fluorite-type PtGa2 / PET-OMAD-S (machine-learned potential) / lowest zone-center optical phonon frequency (negative if imaginary): 169.4 cm⁻¹ / linear CTE α_avg (300 K): 12.32 ×10⁻⁶ K⁻¹ / Grüneisen coefficient at a temperature of 300 K: 1.988 / C_P(T = 300 K): 73.53 J/(mol K) / S_298.15: 116.31 J/(mol K)
marcasite-type FeSe2 (Pnnm) / PET-OMAD-S (machine-learned potential) / lowest zone-center optical phonon frequency (negative if imaginary): 140.6 cm⁻¹ / linear CTE α_avg (300 K): 9.122 ×10⁻⁶ K⁻¹ / Grüneisen coefficient at a temperature of 300 K: 1.454 / C_P(T = 300 K): 69.03 J/(mol K) / S_298.15: 80.10 J/(mol K); vs expt.: heat capacity 72.9 J/(mol K) (298.15 K, quoted from a thermodynamic data assessment), standard entropy 20.76 cal/(mol K) (ferroselite, 298 K)
gallium aluminum antimonide (Ga3AlSb4) (P-4m2) / PET-OMAD-S (machine-learned potential) / lowest zone-center optical phonon frequency (negative if imaginary): 49.14 cm⁻¹ / linear CTE α_avg (300 K): 6.733 ×10⁻⁶ K⁻¹ / Grüneisen coefficient at a temperature of 300 K: 0.713 / C_P(T = 300 K): 189.36 J/(mol K) / S_298.15: 301.12 J/(mol K)
alpha-Ta2C, at p = 6 GPa / PET-OMAD-S (machine-learned potential) / lowest zone-center optical phonon frequency (negative if imaginary): 121.8 cm⁻¹ / linear CTE α_avg (300 K): 5.139 ×10⁻⁶ K⁻¹ / linear thermal expansion coefficient perpendicular to the c axis at room temperature: 5.548 ×10⁻⁶ K⁻¹ / CTE ∥ c at room temperature: 4.321 ×10⁻⁶ K⁻¹ / Grüneisen coefficient at a temperature of 300 K: 1.635 / C_P(T = 300 K): 58.98 J/(mol K); vs expt.: Ta2C (P-3m1) at ambient pressure: linear thermal expansion coefficient 7.8 10⁻⁶/K, heat capacity 60.95 J/(mol K) (298.15 K)
niobium carbide (NbC) (P-6m2) / PET-OMAD-S (machine-learned potential) / lowest zone-center optical phonon frequency (negative if imaginary): 440.0 cm⁻¹ / linear CTE α_avg (300 K): 6.467 ×10⁻⁶ K⁻¹ / linear thermal expansion coefficient perpendicular to the c axis at room temperature: 4.827 ×10⁻⁶ K⁻¹ / CTE ∥ c at room temperature: 9.748 ×10⁻⁶ K⁻¹ / Grüneisen coefficient at a temperature of 300 K: 1.748 / C_P(T = 300 K): 39.46 J/(mol K); vs expt.: NbC (Fm-3m): heat capacity 36.8 J/(mol K) (298 K); NbC (NaCl type, Fm-3m): linear thermal expansion coefficient 7.02 10⁻⁶/K (273 to 1273 K); NbC (face-centred cubic, Fm-3m): linear thermal expansion coefficient 6.84 10⁻⁶/K; NbC (fcc, Fm-3m): linear thermal expansion coefficient 6.7 10⁻⁶/K
tantalum phosphide (TaP) (I41md) / DFT (PBEsol) / lowest zone-center optical phonon frequency (negative if imaginary): 144.5 cm⁻¹ / linear CTE α_avg (300 K): 5.031 ×10⁻⁶ K⁻¹ / Grüneisen coefficient at a temperature of 300 K: 1.423 / C_P(T = 300 K): 43.30 J/(mol K) / S_298.15: 48.04 J/(mol K)
half-Heusler TiCoSb (F-43m) / PET-OMAD-S (machine-learned potential) / lowest zone-center optical phonon frequency (negative if imaginary): 231.7 cm⁻¹ / linear CTE α_avg (300 K): 8.704 ×10⁻⁶ K⁻¹ / Grüneisen coefficient at a temperature of 300 K: 1.655 / C_P(T = 300 K): 69.69 J/(mol K) / S_298.15: 85.41 J/(mol K)
Ba-Sn compound BaSn (Cmcm) / DFT (PBEsol) / lowest zone-center optical phonon frequency (negative if imaginary): 58.03 cm⁻¹ / linear CTE α_avg (300 K): 14.18 ×10⁻⁶ K⁻¹ / Grüneisen coefficient at a temperature of 300 K: 1.234 / C_P(T = 300 K): 50.54 J/(mol K) / S_298.15: 100.26 J/(mol K)